Calculated properties

- Mo3WTa2 (space group P4/mmm): PET-OMat-S (machine-learned potential) volume 16.5 Å³ per atom
- HfSi2C3 (space group Pmm2): HSE06 volume 12.0 Å³ per atom
- Ir2FeCa2 (space group Immm): r2SCAN volume 20.1 Å³ per atom
- Na2Cu2Se3 (space group C2/m): r2SCAN volume 20.6 Å³ per atom
- NiSi (space group Pmmn): SCAN volume 11.2 Å³ per atom [experimental value: NiSi (Pnma): volume 12.15 Å³/atom (diffraction)]
- InAl4P5 (space group R3m): LDA volume 21.0 Å³ per atom
- SnCuBaSb (space group Cmcm): r2SCAN volume 27.5 Å³ per atom
- AlBa2SbSe5 (space group Cmc21): r2SCAN+rVV10 volume 29.2 Å³ per atom
- RuSrBa2O6 (space group I4/m): r2SCAN (remark: not the ground state) volume 15.5 Å³ per atom
- Y2Pd2Si (space group C2/c): r2SCAN volume 19.9 Å³ per atom
- PuAc3Rb3O8 (space group R-3m): r2SCAN volume 21.9 Å³ per atom
- MoP (space group P-6m2), +1% biaxial strain in the (0001) plane: PET-OMAD-S (machine-learned potential) volume 14.2 Å³ per atom [experimental value: unstrained MoP (P-6m2): volume 14.35 Å³/atom (diffraction)]
- GeSn6C (space group P3m1), -1.2% biaxial strain in the (0001) plane: HSE06 volume 27.9 Å³ per atom
- Au3W (space group Pmmn): HSE12 volume 16.7 Å³ per atom
- Ta2TiZr (space group F-43m): r2SCAN volume 19.1 Å³ per atom
- HfP2O6F2 (space group P-3m1): SevenNet-0+D3(BJ) (machine-learned potential) volume 13.4 Å³ per atom